optPBE-vdW predicts that hexagonal zirconium(II) oxide (uniaxial strain ε = +1.6% along [1-100]) has a volume of 13.2 Å³ per atom. In the lab, unstrained ZrO (Fm-3m) shows a volume of 12.33 Å³/atom (diffraction).

r2SCAN+rVV10 predicts that HfNiPdSn (space group #216) has a volume of 16.3 Å³ per atom.